{"formula": "calciotantite (Ta4CaO11)", "xc": "DFT (LDA)", "static k value": 33.0, "measured": "static permittivity 30 (in the basal plane, LCR meter)"}
{"formula": "CrMnCuO4", "sg": "Imma", "xc": "r²SCAN+U", "max. atomic moment [μ_B]": 2.98, "magnetisation μ0M [T]": 0.97, "energetic preference for ferromagnetism over the lowest-lying alternative ordering [meV per magnetic atom]": 14}